formula	symmetry	system	method	remark	result	measured
Mg3Nb2O8	C2/m	-2% uniaxial strain along [100]	HSE06+BSE	-	binding energy of the lowest direct exciton 1.687 eV; energy of the lowest bright exciton 4.710 eV; onset of strong absorption (10 per μm) 5.244 eV; reflectance at 589 nm 10.68 %; refractive index at 589 nm 1.971	-
Hf4CuGe4	C2/m	-	r2SCAN	metallic, and in good metals electrons carry most of the heat	bulk over shear modulus 1.84; longitudinal sound speed 4.68 km/s; transverse sound speed 2.63 km/s; mean sound speed 2.93 km/s; Debye temperature 336 K; minimum lattice thermal conductivity 0.82 W/(m K)	-
BaMn2Ge2	I4/mmm	-	r2SCAN	-	calculated band gap 0.00 eV	-
NiAs-type titanium monoselenide	-	+1% biaxial strain in the (11-20) plane	PBEsol	-	volume 16.7 Å³ per atom	unstrained TiSe (P63/mmc): volume = 17.06 Å³/atom (diffraction)
HfTaB2	Amm2	-	r2SCAN	-	bulk modulus 245 GPa	-
Al2CS	P-4m2	-	HSE06	-	calculated band gap 1.18 eV	-
alpha-oxygen	C2/m	at 1.5 GPa	r2SCAN+D3(BJ)	-	lowest optical phonon at the zone centre (negative if imaginary) 162.8 cm⁻¹	-
Cu3PS4	Pmn21	N on S's site, site 2a at 0 0.14 0.62, in the growth that favours it most	r2SCAN with HSE06 band edges	-	formation energy with Fermi level in mid gap 1.27 eV	-
LaNb4O6	P4/mmm	-	r2SCAN	-	states at the Fermi level 0.38 per eV per atom	-
PbGaO(BO3)	Pnma	holes	HSE06 + SOC	-	Seebeck coefficient at 900 K (doping 1e+18 per cm³) 734 μV/K; Seebeck coefficient at 900 K (doping 1e+19 per cm³) 536 μV/K; Seebeck coefficient at 900 K (doping 1e+20 per cm³) 338 μV/K; Seebeck coefficient at 900 K (doping 1e+21 per cm³) 148 μV/K	-
Ti3MoN4	Pm-3m	-	HSE06	-	calculated band gap 0.00 eV	-
Cu3AmTe3	R-3	-	r2SCAN	-	net magnetic moment 0.88 μB per atom	-
Sc2MnRu5B2	P4/mbm	-	r2SCAN	-	quadrupole coupling size (Mn) 18.6 MHz; highest NQR line (Mn) 5.57 MHz; field gradient Vzz (B) 0.14 ×10²¹ V/m²; field gradient's asymmetry (B) 0.62; quadrupole coupling size (B) 0.138 MHz; highest NQR line (B) 0.073 MHz	-
SrNi4P2	Cmmm	-	r2SCAN	-	unscreened plasma energy of free electrons 4.03 eV; least unscreened plasma energy over polarisations 3.54 eV; lowest plasmon 15.85 eV; plasmonic quality −ε1/ε2 at 633 nm 0.23; sunlight absorbed by an opaque piece 42 %; daylight through a 10 nm film 33 %	-
3C-silicon carbide	F-43m	calcium interstitial migration, +2 charge state	r2SCAN	-	migration barrier (in all three dimensions) 1.53 eV	-
BaSr2MoN4	Pmn21	-	HSE06	-	electronic permittivity 4.72; refractive index 2.17; birefringence 0.048; reflectance below the gap 0.137; electronic polarisability 21.4 Å³ per formula unit	-
a-O0.6667Sn0.3333	-	phosphorus at the tin position, mean over sites, Fermi level at the valence band's top, against black P and grey Sn	r2SCAN	the same calculation in HSE06 failed its lab check; a learned potential made the glass; only 1 of 6 sites gave a value	formation energy (charge 0) -0.80 eV	-
LaPu2O6	Immm	-	r2SCAN	-	formation energy -3.46 eV per atom	-
LaAu3Si2	C2/m	-	r2SCAN+rVV10	-	energy of the cheapest swap of two unlike atoms 0.79 eV	-
half-Heusler niobium iron antimonide	-	-	vdW-DF-cx	-	calculated least direct gap 1.24 eV	-
Sr3TeS2	P-3m1	-	r2SCAN + SOC	-	undoped conductivity over relaxation time (900 K) 0.00021 ×10¹⁸ per Ω m s	-
Ba2Mg3In5	P-4m2	-	r2SCAN	-	mean Bader charge (Ba) 1.20 e; mean Bader charge (Mg) 0.66 e; mean Bader charge (In) -0.88 e	-
face-centered cubic Pd(111) on a hexagonal C(0001) substrate	-	-	r2SCAN+rVV10	-	work of separation 0.62 J/m²; shortest distance across 2.96 Å; contact potential 1.00 eV	-
Ra2SrTeO6	Fm-3m	-	r2SCAN	-	energy above hull 0.0 meV/atom; cohesive energy 4.92 eV/atom; density 7.71 g/cm³; formation energy with spin-orbit coupling -2.503 eV/atom	-
Sb2AsTe	R-3m	-	PBEsol + SOC	-	superconducting gap 1.1 meV; gap spread 40 %; London penetration depth 32 nm; coherence length 100 nm; Sommerfeld coefficient with phonon enhancement 12 mJ/(K² mol of formula units); states of both spins at Fermi level 0.60 per eV per atom	-
Ca2Mg3Au2Al	Cm	-	r2SCAN	-	bulk modulus 51 GPa	-
Mg2Rh3Sn	Cmmm	-	r2SCAN	-	interband ε2 (0.5 eV) 24; interband ε2 (0.75 eV) 26; interband ε2 (1 eV) 26; interband ε2 (1.25 eV) 24; interband ε2 (1.5 eV) 23; interband ε2 (2 eV) 18	-
orthorhombic CoGe2(110) on a tetragonal InGaP2(100) [zincblende (110)] substrate	-	-	r2SCAN+rVV10	-	shortest distance across 2.18 Å	-
TaCrGe	Pnma	-	r2SCAN	-	field gradient Vzz (Ta) 9.05 ×10²¹ V/m²; field gradient's asymmetry (Ta) 0.67; quadrupole coupling size (Ta) 694 MHz; highest NQR line (Ta) 142 MHz; field gradient Vzz (Cr) 2.37 ×10²¹ V/m²; field gradient's asymmetry (Cr) 0.22	-
La2AgSi	P21/m	-	r2SCAN	-	electrons per atom (filled shells, La 5d) 2.1; band centre from the Fermi level (filled shells, La 5d) -1.73 eV; electrons per atom (filled shells, La 4f) 0.1; band centre from the Fermi level (filled shells, La 4f) -1.42 eV; electrons per atom (filled shells, Ag 4d) 9.7; band centre from the Fermi level (filled shells, Ag 4d) -5.30 eV	-
PbTiO3–Ba0.5Sr0.5TiO3 heterointerface on a (001) NdScO3 substrate	-	-	a dielectric-dependent hybrid + SOC	-	hole barrier from the first layer into the second 0.799 eV; calculated first layer's gap 2.33 eV; calculated second layer's gap 3.18 eV	-
InSiTe3	P-31m	antimony at the tellurium position, in the growth that favours it most	r2SCAN+rVV10 with HSE06 band edges	-	formation energy with Fermi level at valence band top (charge +1) 0.84 eV; formation energy with Fermi level at valence band top (charge 0) 1.05 eV; formation energy with Fermi level at valence band top (charge -1) 1.36 eV	-